Computed values

1. TaN (No. 109), +2.4% biaxial strain in the (001) plane: GW (G₀W₀@HSE06) calculated Eg^dir 1.141 eV
2. GdY3V4O16 (No. 21): r2SCAN (remark: without LO-TO splitting) highest-frequency Γ mode without LO–TO splitting 916 cm-1
3. La2TeO5 (No. 14): r2SCAN mean Bader basin volume V_Bader of La 18.6 Å^3, mean Bader basin volume V_Bader of Te 17.5 Å^3, mean Bader basin volume V_Bader of O 14.7 Å^3
4. ZnIrNbO6 (P42nm): r2SCAN antiferromagnetic transition temperature 53 K, MFA critical temperature Tc 87 K, Curie–Weiss temperature -107 K, magnon band width 29 meV, maximum spin-wave velocity 11 km s⁻¹, velocity of the slowest spin waves 6.5 km s⁻¹
5. CoUO4 (No. 74): HSE06 calculated band gap 2.87 eV
6. Gd2O2BrCl (No. 99): r²SCAN+rVV10 shifted to the HSE06 gap photon energy hν at the 1 per micron onset of direct absorption 6.15 eV, calculated absorption onset energy minus bandgap 0.19 eV, photon energy hν at the 10 per micron onset of direct absorption 6.42 eV, direct optical absorption coefficient α at λ = 589 nm 0.00 per μm, ideal PCE at 0.5 μm absorber thickness (direct transitions only) 0.0 %
7. C24H32Lu2O22 (P-1): r²SCAN+rVV10 CBM effective mass 28.00 m₀
8. Cs3CeAc3S8 (R-3m): r²SCAN+rVV10 n(Ac 5f) per atom summed over filled states 0.5, normalized first moment of the occupied Ac 5f projected density of states about the VBM -1.84 eV, n(S 3p) per atom summed over filled states 4.8, normalized first moment of the occupied S 3p projected density of states about the VBM -0.91 eV
9. Ti2Ni4AlGa (No. 123): HSE06 (remark: doubtful: it relaxed to a cell whose proportions differ from the given one's by over 8%) min. optical phonon freq. at Γ (imag. as negative) 79.15 cm-1
10. Mg3Zr (Pm-3m): r2SCAN bare intraband plasma frequency ħω_p 3.33 eV, position of the lowest plasmon resonance 12.56 eV, solar absorptance αs (opaque) 47 %, visible light transmittance of a 10 nm film 35 %, mean imaginary dielectric constant ε₂ due to interband transitions at wavelengths of 800 to 2500 nm 27
11. Na6CoBr8 (No. 166): r²SCAN+U+rVV10 shifted to the HSE06 gap photon energy hν at the 10 per micron onset of direct absorption 4.90 eV, direct optical absorption coefficient α at λ = 589 nm 0.00 per μm, ideal PCE at 0.5 μm absorber thickness (direct transitions only) 0.0 %
12. Hf2TaRh5 (No. 55): r2SCAN Fermi-level density of states 0.32 per eV per atom
13. Mg4RhPd2 (No. 65): r2SCAN ρ × λ (worst axis) 16.2 ×10⁻¹⁶ Ω m²
14. Sr3Fe2O4Cl2 (I4/mmm): PBEsol electronic density of states near the Fermi level (within about 0.4 eV) 0.376 states/eV per atom, degree of spin polarisation around EF -67.89 %, max. atomic spin moment ms 2.815 Bohr magnetons; vs measured: ordered moment 2.82 μB (for Fe)
15. Sc3Ga2Al4 (No. 12): r2SCAN spectral width of the indefinite-permittivity range 0.00 eV, mean imaginary dielectric constant ε₂ due to interband transitions at wavelengths of 800 to 2500 nm 28
16. Sn2GeTeSe3 (P1): r²SCAN+SOC calculated band gap 0.00 eV